First-principles data

Q: What does r2SCAN give for HfZrPt2Cu2In2 [P-4m2]?
A: The Drude plasma frequency is 3.36 eV, the rms Fermi velocity ⟨v_F²⟩^(1/2) is 4.69 ×10⁵ m/s, the ρλ is 21.5 ×10⁻¹⁶ Ω m², the lowest Drude plasma frequency is 3.25 eV, the ω_p,max is 3.41 eV and the resistivity scaling figure of merit ρλ for the best axis is 20.9 ×10⁻¹⁶ Ω m².

Q: What does HSE06 give for a defect pair of As at the Te position and a Cd monovacancy (As_{Te}–V_{Cd}) in zinc-blende cadmium(II) telluride [F4̄3m, #216] (remark: the host may rearrange around As_Te–v_Cd(-1); As_Te–v_Cd can rearrange into a lower defect)?
A: The E(−/2−) - E_VBM is 0.91 eV and the E_CBM - E(−/2−) is 0.60 eV.

Task: estimate the r2SCAN result for BaNiAuGa2 [P4/nmm].
Answer: Ga 4s orbital occupancy per atom 1.4, mean energy of the filled gallium 4s states measured from the Fermi level -6.16 eV, Ga 4p orbital occupancy per atom 2.4 and mean energy of the filled gallium 4p states measured from the Fermi level -2.74 eV

Q: What does r2SCAN give for Sr2AgIn3 [Cm]?
A: The plasma energy ħω_p is 3.4 eV, the square root of the mean-square Fermi velocity is 0.50 ×10⁶ m/s, the sum of the spin-up and spin-down DOS at the Fermi energy is 0.52 per eV per atom, the λ_ep is 0.43, the transport electron-phonon coupling constant is 0.45 and the phonon energy at which the cumulative transport electron-phonon coupling reaches half its total is 8.6 meV.

Task: estimate the r2SCAN result for As4 Ca3 Si1 [Pnma, #62].
Answer: average Bader volume of Ca 15.0 Å^3, average Bader volume of Si 13.0 Å^3 and average Bader volume of As 33.9 Å^3

Task: estimate the r2SCAN result for tantalum iron boride (Ta₂Fe₂₁B₆) [Fm3̄m, #225].
Answer: magnetic moment per atom 1.6 μB/atom

Q: What does r2SCAN give for TiPd₂Al₃ intermetallic [P4/mmm, #123]?
A: The absolute value of the nuclear quadrupole coupling constant of palladium is 35.9 MHz and the highest pure quadrupole resonance frequency of palladium is 10.8 MHz.

Q: What does r2SCAN+rVV10 give for cesium cerium uranium sulfide (Cs₃Ce₂US₆) [C2/m, #12]?
A: The m_h at 2° to [100] is 34 m_e and the b-axis hole mass m_h,b is 34 m_e.

Task: estimate the r2SCAN+rVV10 with HSE06 band edges result for PdTe(101̄0) deposited on Sc₂O₃(110) (remark: this method failed a lab check: a barrier's change between two metals on one substrate).
Answer: electron injection barrier 3.13 eV and hole injection barrier 2.56 eV

Q: What does r2SCAN give for KCa(CO3)F [P-6m2]?
A: The mean Bader effective charge Q_B of K is 0.88 e, the mean Bader effective charge Q_B of Ca is 1.65 e, the mean Bader effective charge Q_B of C is 2.34 e, the mean Bader effective charge Q_B of O is -1.34 e and the mean Bader effective charge Q_B of F is -0.85 e.

Q: What does PBEsol give for IrO2 [P42/mnm] (+2% uniaxial strain along [100])?
A: The V/N is 11 A^3/atom.
In experiments on unstrained IrO2 (P42/mnm), the volume is 10.68 Å³/atom (diffraction).

Task: estimate the r2SCAN+rVV10 result for barium indium antimonide (Ba₂InSb₂) [Cmc2₁, #36].
Answer: interband contribution to ε_2 at 3 eV 14 and interband contribution to ε_2 at 5 eV 5.9

Task: estimate the r2SCAN result for BaNb4O11 [P6322].
Answer: conduction-band density-of-states effective mass 6.3 m_e, effective density of states at the conduction band edge at room temperature 4e+20 per cm³, spacing of the two lowest CBs 0.00 eV, hole effective mass 4.5 m_e, hole density-of-states effective mass 5.2 m_e and effective density of states in the valence band at room temperature 3e+20 per cm³

Task: estimate the r2SCAN result for rhombohedral potassium iodate.
Answer: static dielectric constant κ 9
Measurements on KIO3 (P1) find a static permittivity of 16.85 (298 K, at 2 MHz).

Q: What does r2SCAN give for Ni2GaAs [Pmc21]?
A: The calculated density is 8.09 g/cm³, the energy relative to the most stable decomposition products is 19 meV per atom and the N(E_F) is 0.35 per eV per atom.

Q: What does r2SCAN+rVV10 give for NaLiWS4 [Cmcm]?
A: The W 5d orbital occupancy per atom is 4.5, the S 3p orbital occupancy per atom is 4.7 and the occupied S 3p band center relative to the valence band maximum is -2.07 eV.

Q: What does LAK give for tin platinum sulfide (SnPtS₄) [P2/c, #13] (remark: doubtful: it includes the strain energy of another functional's geometry)?
A: The energy per atom referenced to the Imma atomic arrangement is -10.21 meV per atom.

Task: estimate the r2SCAN+rVV10 result for lithium strontium neptunium bromide (Li₂SrNpBr₈) [P1̄, #2].
Answer: electron effective mass at 6° from the normal to the ab plane 9.0 m_e and electron effective mass along an axis tilted 12 degrees from [11̄0] 17 m_e

Task: estimate the r2SCAN+rVV10 result for MoRu₂Ni intermetallic [P4/mmm, #123].
Answer: D(E) averaged from about 0.2 eV below to about 0.2 eV above E_F 0.597 states/eV per atom and mean Fermi velocity ⟨v_F⟩ 4.986 10⁵ m/s

Q: What does HSE06 + SOC give for hole carriers in cesium trifluorostannate [Pnma, #62]?
A: The Seebeck coefficient α for a doping density of 1e+18/cm³ at 600 K is 723 μV K⁻¹, the Seebeck coefficient α for a doping density of 1e+19/cm³ at 600 K is 525 μV K⁻¹, the Seebeck coefficient α for a doping density of 1e+20/cm³ at 600 K is 328 μV K⁻¹ and the Seebeck coefficient α for a doping density of 1e+21/cm³ at 600 K is 142 μV K⁻¹.

Q: What does HSE06 give for lithium iron gallium fluoride (LiFeGaF₆) [P4₂nm, #102]?
A: The calculated lowest direct bandgap is 3.88 eV.

Task: estimate the r2SCAN result for yttrium rhodium silicide (Y₂RhSi₂) [P4/mbm, #127].
Answer: electronic density of states at the Fermi level N(E_F) 0.47 per eV per atom

Q: What does r2SCAN+rVV10 give for Pa(110) grown on LaBO₃(011) (remark: this method failed a lab check: work of separation)?
A: The work of interfacial separation is 0.911 J/m2.

Task: estimate the vdW-DF2 result for niobium tin sulfide (NbSn₂S₆) [P3̄1m, #162].
Answer: V/N 25 A^3/atom